formula & symmetry & lab value & method & remark & net spin moment [Bohr magnetons per atom] \\
\hline
AgAlGe₂O₆ & C2/c, no. 15 & - & r2SCAN & - & 0.00 \\
Pt₂MnAl & Fm3̄m, no. 225 & - & r2SCAN & the magnetic order is undecided & 0.00 \\
AlBO₃ & Cc, no. 9 & - & r2SCAN & - & 0.00 \\
Ti₂NbBi & P4/mmm, no. 123 & - & r2SCAN & - & 0.00 \\
BaNiTeO6 & P312 & - & r²SCAN+U & - & 0.00 \\
RbZnP & P6₃/mmc, no. 194 & - & r2SCAN & - & 0.00 \\
ZrS & I4₁md, no. 109 & - & r2SCAN & - & 0.00 \\
ZnMnSe₂ & Pna2₁, no. 33 & - & r²SCAN+rVV10 & - & 0.00 \\
UAu₂Bi₂ & P3̄m1, no. 164 & - & r2SCAN & the magnetic order is undecided & 0.61 \\
RuCoSi & F4̄3m, no. 216 & - & vdW-DF-cx & - & 0.47 \\
Nb3AsI6 & P-6 & - & r²SCAN+rVV10 & - & 0.00 \\
Yb₂NiGa & Amm2, no. 38 & - & r2SCAN & - & 0.00 \\
cubic KMnCl₃ & - & - & r²SCAN+U+rVV10 & - & 0.00 \\
Sr₂BC₂N₂(CN) & Cm, no. 8 & - & PBEsol & - & 0.00 \\
MgMnTeO₆ & P312, no. 149 & - & r²SCAN+U & - & 0.00 \\
NaLiAs2Te4 & R-3m & - & r²SCAN+rVV10 & - & 0.00 \\
wurtzite BaO & P6₃mc, no. 186 & - & PBE & - & 0.00 \\
LiSr₃Fe₂N₃ & Cccm, no. 66 & - & r2SCAN & - & 0.00 \\
CoV2O6 & C2/m & saturation moment per atom 0.5 μB (powder, in a saturating field, 2 K, SQUID-VSM) & PBE & - & 0.33 \\
GaF₃ & R3̄c, no. 167 & - & PBE & - & 0.00 \\
BiOI & Pnma & - & r²SCAN+rVV10 & - & 0.00 \\
NaCaYF₆ & P3, no. 143 & - & r²SCAN+rVV10 & - & 0.00 \\
KMgCl3 & Pm-3m & - & HSE06 & - & 0.00 \\
LuPtAu & I4mm, no. 107 & - & PBEsol & - & 0.00 \\